{"formula": "Li₂Mg₃F₈", "sg": "#64", "xc": "r2SCAN meta-GGA", "V/N [Å³/atom]": 11.0}
{"formula": "ZrO2", "sg": "Pbcn", "xc": "r2SCAN+U", "V/N [Å³/atom]": 12.4, "measured": "ZrO2 (P21/c): volume 11.70 Å³/atom (diffraction)"}
{"formula": "LiSiS", "sg": "#166", "xc": "r2SCAN+D4", "V/N [Å³/atom]": 18.5}
{"formula": "C12O12Ru4S4", "sg": "I-43m", "case": "at 4.5 GPa", "xc": "DFT-LDA", "V/N [Å³/atom]": 12.8}
{"formula": "NaReF8", "sg": "P4/nmm", "xc": "r2SCAN meta-GGA", "V/N [Å³/atom]": 12.1}
{"formula": "Na5Co2S4Br", "sg": "I4mm", "xc": "r2SCAN meta-GGA", "V/N [Å³/atom]": 21.4}
{"formula": "Li₂PbOsCl₈", "sg": "#2", "xc": "r2SCAN+rVV10", "V/N [Å³/atom]": 23.9}
{"formula": "Rh₄Si₅", "sg": "#11", "xc": "r2SCAN meta-GGA", "V/N [Å³/atom]": 14.1}
{"formula": "CdB₂O₄", "sg": "#66", "xc": "r2SCAN meta-GGA", "V/N [Å³/atom]": 9.4}
{"formula": "Ag₂SiSe₃", "sg": "#36", "xc": "r2SCAN meta-GGA", "V/N [Å³/atom]": 24.7}
{"formula": "MgRh₂CuB", "sg": "#123", "xc": "SCAN", "V/N [Å³/atom]": 12.9}
{"formula": "Hf3Zr2TiAu6", "sg": "Cmm2", "xc": "PET-MAD-S 1.6 (machine-learned potential)", "V/N [Å³/atom]": 19.2}
{"formula": "Ag6AsPS6", "sg": "R3", "case": "at 1.5 GPa", "xc": "r2SCAN+D3(BJ)", "V/N [Å³/atom]": 19.8}
{"formula": "CdHgZn₂Te₄", "sg": "#8", "xc": "DFT (PBEsol)", "V/N [Å³/atom]": 31.0}
{"formula": "MoTaAlC", "sg": "#187", "xc": "MACE-MPA-0 (machine-learned potential)", "V/N [Å³/atom]": 13.8}
{"formula": "LaNi4Zn2", "sg": "I4/mmm", "xc": "r2SCAN meta-GGA", "V/N [Å³/atom]": 14.1}